First-principles data

Compound  Space group  Method  Result  measured
PbSbO2I  I4mm  r2SCAN+rVV10  calculated least direct gap 2.10 eV  PbSbO2I (alloy, I4/mmm): band gap = 2.48 eV (UV/Vis diffuse reflectance)
Ba2AsP5  P1  HSE06 hybrid DFT  calculated least direct gap 0.54 eV  -
Cl10PtSc6  P-1  HSE06 hybrid DFT  calculated least direct gap 1.36 eV  -
H3I3OPb  R3  HSE06 hybrid DFT  calculated least direct gap 3.68 eV  -
Bi3Cl2NaO4  Amm2  HSE06 hybrid DFT  calculated least direct gap 3.76 eV  Bi3Cl2NaO4 (alloy, I4/mmm): band gap = 3.04 eV (UV-vis diffuse reflectance)
KO5PTc  Pnma  r2SCAN meta-GGA  calculated least direct gap 1.51 eV  -
mercury diiodide (HgI2)  I-42d  HSE06+D3  calculated least direct gap 2.36 eV; density 6.57 g/cm³; energy above competing phases -73 meV/atom  HgI2 (tetragonal (red), P42/nmc): band gap = 2.1 eV (single crystal); HgI2 (α, tetragonal, P42/nmc): density = 6.4 g/cm³
ordered Hf0.5Zr0.5SeS  P3m1  HSE06 hybrid DFT  calculated least direct gap 2.04 eV  -
Ba2BiLuO6  Fm-3m  r2SCANh  calculated least direct gap 3.42 eV; density 8.13 g/cm³  -
arsenopyrite (iron arsenide sulfide)  -  HSE06 hybrid DFT  calculated least direct gap 1.65 eV  band gap = 0.78 eV
lithium niobate-type magnesium metagermanate  -  HSE06 hybrid DFT  calculated least direct gap 4.71 eV  MgGeO3 (Pbca): optical gap = 5.68 eV (polycrystal, 295 K, diffuse reflectance)
calcium carbodiimide (CaCN2)  R-3m  HSE06 hybrid DFT  calculated least direct gap 5.67 eV  -
LiScTe2  I-42d  r2SCAN+rVV10  calculated least direct gap 2.38 eV  -
B8 baria  -  HSE06 hybrid DFT  calculated least direct gap 3.91 eV; density 6.05 g/cm³; energy above competing phases 127 meV/atom  BaO (NaCl type, Fm-3m): smallest direct gap = 3.98 eV (single crystal, 2 K, direct gap at X point); BaO (cubic, Fm-3m): density = 5.992 g/cm³ (single crystal, 298 K)
Cl6Cs2LiSc  Fm-3m  HSE06 hybrid DFT  calculated least direct gap 5.38 eV  -
La2S2Se  Pnma  HSE06 hybrid DFT  calculated least direct gap 1.54 eV; density 5.34 g/cm³; energy above competing phases 24 meV/atom  -
CaIn2P2  P63/mmc  HSE06 hybrid DFT  calculated least direct gap 1.26 eV  -
Br2Cs3GeI3  Amm2  HSE06 hybrid DFT  calculated least direct gap 2.06 eV  -
cadmium phosphorus triselenide (Cd2P2Se6)  R-3  HSE06+D3  calculated least direct gap 2.54 eV; density 5.39 g/cm³; energy above competing phases -93 meV/atom  density = 5.2 g/cm³ (rhombohedral, calculated from X-ray cell)
BiMgNiO6Rb  P312  HSE06 hybrid DFT  calculated least direct gap 3.44 eV  -
ordered ZnHf0.5Ti0.5N2  Pm  HSE06+D3  calculated least direct gap 2.77 eV; density 7.76 g/cm³; energy above competing phases 25 meV/atom  -
cesium silicofluoride (Cs2SiF6)  Fm-3m  r2SCAN0  calculated least direct gap 10.69 eV; density 3.90 g/cm³; energy above competing phases -90 meV/atom  -
I4Na3Tl  I4/mmm  HSE06 hybrid DFT  calculated least direct gap 2.97 eV  -
Br2F2RbSb  P21/m  HSE06 hybrid DFT  calculated least direct gap 4.49 eV  -
BiGeSbSe4  R3m  HSE06 hybrid DFT  calculated least direct gap 0.63 eV  -
LiMnN2  P63/mmc  HSE06 hybrid DFT  calculated least direct gap 1.13 eV  -
BiIMg2  I-42d  r2SCAN meta-GGA  calculated least direct gap 1.54 eV  -
Tl3SrCl5  Cm  HSE06 hybrid DFT  calculated least direct gap 3.95 eV  -
AlSSbSe2  Pnma  HSE06 hybrid DFT  calculated least direct gap 2.06 eV  -
Br3KPt  P21/c  HSE06 hybrid DFT  calculated least direct gap 2.81 eV  -
ordered La2IBr0.5Cl1.5  Cm  HSEsol  calculated least direct gap 0.76 eV; density 4.58 g/cm³; energy above competing phases 76 meV/atom  -
Ba3FeO5  I4/mcm  r2SCAN meta-GGA  calculated least direct gap 0.36 eV  -